Experiments find that CaRh2P2 (ThCr2Si2-type collapsed tetragonal, I4/mmm, Z = 2, single crystal, X-ray diffraction) has a conventional cell volume of 155.9 Å³.
Experiments find that AlH3 (Cmcm, Z = 12, powder neutron diffraction) has a conventional cell volume of 472 Å³.
Experiments find that Na2MgAlF7 (Imma, 44 atoms per cell, 133 K, diffraction) has a conventional cell volume of 513.4 Å³.
Experiment gives SmTiO3 (Pnma, 20 atoms per cell, 290 K, X-ray diffraction) a conventional cell volume of 239.5 Å³.
Experiments find that SmRu4B4 (LuRu4B4 type, I41/acd, 72 atoms per cell) has a conventional cell volume of 842.4 Å³.
Experiment gives KFeF3 (cubic perovskite, Pm-3m, 5 atoms per cell) a conventional cell volume of 70.04 Å³.
Experiments find that BaLiF3 (perovskite, Pm-3m, 5 atoms per cell) has a conventional cell volume of 64 Å³.
Experiments find that ErH9C5N2O8 (C2221, 100 atoms per cell, 290 K, diffraction) has a conventional cell volume of 1030 Å³.
Experiment gives C3N8 (P63/m, Z = 4, 190 K, diffraction) a conventional cell volume of 539.7 Å³.
Experiment gives EuNi2Ge2 (CeAl2Ga2 type, I4/mmm, Z = 2) a conventional cell volume of 173 Å³.
Experiment gives Li2VF6 (P42/mnm, 18 atoms per cell, powder X-ray diffraction) a conventional cell volume of 189.7 Å³.
Experiment gives Cs2RbBiF6 (Fm-3m, Z = 4, diffraction) a conventional cell volume of 918.3 Å³.
Experiment gives YN (NaCl type, Fm-3m, Z = 4, 296 K) a conventional cell volume of 116 Å³.
Experiments find that Cd2Zn2F6S (pyrochlore, Fd-3m, 88 atoms per cell) has a conventional cell volume of 1215 Å³.
Experiments find that In2S3 (P-3m1, P-3m1, Z = 1) has a conventional cell volume of 113 Å³.
Experiments find that Zr6FeBi2 (hexagonal Zr6CoAl2-type, P-62m, Z = 1, 300 K, powder XRD) has a conventional cell volume of 199 Å³.